Simulation summary

W₂ReOsB₂ (space group Fmm2) by r2SCAN meta-GGA → K0 374 GPa
Rb₃AuHg₂Pb₂ (space group C2/m) by r2SCAN+rVV10 → K0 17 GPa
RbYS2 (space group R-3m) by DFT (PBEsol) → K0 46 GPa
PbMgGe₂O₆ (space group C2/m) by r2SCAN+rVV10 → K0 115 GPa
LaEu₂NbO₆ (space group P2₁/c) by r2SCAN meta-GGA → K0 136 GPa
HgCdTe₂ (space group P4̄m2) by PET-OMAD-S (machine-learned potential) → K0 39 GPa
ZrPdCuIn (space group F-43m) by r2SCAN meta-GGA → K0 141 GPa
Li₂GeF₆ (space group P3̄1m) by r2SCAN meta-GGA → K0 69 GPa
B1 ZrC, at a pressure of 8 GPa by DFT (PBEsol) → K0 268 GPa; vs experiment: ZrC (Fm-3m) at ambient pressure: bulk modulus = 206 GPa (298 K)
Al₃CrO₆ (space group R3) by r2SCAN+U → K0 250 GPa
Hg₂UO₄ (space group C2/m) by r2SCAN+rVV10 → K0 101 GPa
TaW₄Sb₄ (space group I4/m) by r2SCAN meta-GGA → K0 134 GPa
Mg3In (space group R-3m) by DFT (PBE) → K0 39 GPa
CaZn3O4 (space group P-43m) by DFT (PBEsol) → K0 126 GPa
Al₂PAs (space group P3m1), (0001) biaxial strain, ε = +3.6% by DFT (PBEsol) → K0 62 GPa
Si₂GeSn (space group Pmm2) by DFT (PBEsol) → K0 71 GPa
GaAl3As2SbP (space group Pm) by SevenNet-0 (machine-learned potential) → K0 65 GPa
Be₃ZnSe₄ (space group P4̄3m) by DFT (PBEsol) → K0 76 GPa
TiTaAl₂ (space group Pmmm) by PET-OMat-S (machine-learned potential) → K0 129 GPa
B1 ScN by DFT (PBEsol) → K0 214 GPa; vs experiment: bulk modulus = 221 GPa (powder, synchrotron XRD in a diamond anvil cell to 53.9 GPa)
TaSiN₂ (space group P3m1) by DFT (PBEsol) → K0 258 GPa
Rb2U3O9 (space group Pmmm) by r2SCAN meta-GGA → K0 123 GPa
NbVSi₄ (space group P6₄22) by r2SCAN meta-GGA → K0 183 GPa
NiAs-type NiS by MACE-MPA-0 (machine-learned potential) → K0 135 GPa; vs experiment: bulk modulus = 156 GPa (NiAs type, diamond-anvil powder XRD)
fcc Pd, at a pressure of 6 GPa by PET-OMAD-S (machine-learned potential) → K0 223 GPa; vs experiment: Pd (Fm-3m) at ambient pressure: bulk modulus = 195.4 GPa (0 K, low-temperature limit)
ZrVC₂ (space group P4/mmm) by PET-OMAD-S (machine-learned potential) → K0 253 GPa
rock-salt MgS (space group Fm-3m) by DFT (PBEsol) → K0 79 GPa; vs experiment: bulk modulus = 78.9 GPa (powder, high-pressure equation of state)
Al₃Ag (space group Pm3̄m) by PET-OMAD-S (machine-learned potential) → K0 91 GPa
cubic Li₃Sb by DFT (PBEsol) → K0 34 GPa
Y₃Mg₂Tl (space group P3̄m1) by DFT (PBEsol) → K0 52 GPa
ReB2-type MnB₂, spin-restricted by DFT (PBE) → K0 284 GPa; vs experiment: MnB2 (P6/mmm): bulk modulus = 169.9 GPa (powder, X-ray diffraction in a diamond anvil cell)
HfRuPtSi₂ (space group I4̄m2) by r2SCAN meta-GGA → K0 214 GPa